ULi4O5 (I4/m, #87) / r²SCAN / ΔEf: -2.7 eV per atom; vs observed: formation enthalpy = -2639.4 kJ/mol (298.15 K, solution calorimetry)
ZrCuLiI6 (P3, #143) / r2SCAN+D4 / ΔEf: -0.9 eV per atom
Bi2ZnSrK2 (I-4m2, #119) / HSE / ΔEf: -0.4 eV per atom
SnK2F6 (P31c, #159) / r²SCAN / ΔEf: -3.0 eV per atom
perite BiPbO2Cl / HSE / ΔEf: -1.2 eV per atom
Hg2LaSi2 (I4/mmm, #139) / r²SCAN / ΔEf: -0.1 eV per atom
TiO2 (C2, #5) / r²SCAN / ΔEf: -3.2 eV per atom; vs observed: TiO2 (rutile, P42/mnm): formation enthalpy = -932 kJ/mol (298 K)
wurtzite InP (P63mc, #186) / r2SCAN+rVV10 / ΔEf: -0.3 eV per atom; vs observed: InP (F-43m): formation enthalpy = -75 kJ/mol (298 K, thermochemical tables)
Ga2Ca3As4 (C2/c, #15) / r²SCAN / ΔEf: -1.0 eV per atom
RbClO4 (F-43m, #216) / GGA-PBE / ΔEf: -0.6 eV per atom; vs observed: RbClO4 (Pnma): formation enthalpy = -437 kJ/mol (at 298 K)
NbP (Cmcm, #63) / GGA-PBE / ΔEf: -0.8 eV per atom
TlAlSe2 (I4/mcm) / r2SCAN+rVV10 / ΔEf: -0.9 eV per atom
Zn2Li6O5 (C2/m, #12) / r2SCAN+rVV10 / ΔEf: -1.9 eV per atom
B3AlP2As2 (Cm) / PET-OMat-S (machine-learned potential) / ΔEf: -0.1 eV per atom
InYSc2O6 (R3, #146) / r²SCAN / ΔEf: -3.3 eV per atom
YH2Cl (P21/m) / r2SCAN+rVV10 / ΔEf: -1.4 eV per atom
RhSr2 (Fm-3m, #225) / r²SCAN / ΔEf: -0.1 eV per atom
TaBa2N3 (Cmc21, #36) / r²SCAN / ΔEf: -1.3 eV per atom
Mn2Sr2O5 (Ama2, #40) / r2SCAN+U / ΔEf: -2.6 eV per atom
Ba(ClO3)2·H2O (C2/c) / r²SCAN / ΔEf: -0.9 eV per atom; vs observed: formation enthalpy = -1066 kJ/mol for Ba(ClO3)2(H2O) (298.15 K)
ThPt2Cu (Pnma) / r²SCAN / ΔEf: -0.9 eV per atom
SnEuNaF6 (P3, #143) / r2SCAN+rVV10 / ΔEf: -3.3 eV per atom
BiMn3Te2 (R-3m) / r²SCAN / ΔEf: -0.3 eV per atom
Co5InGa4 (P4/mmm) / r²SCAN / ΔEf: -0.1 eV per atom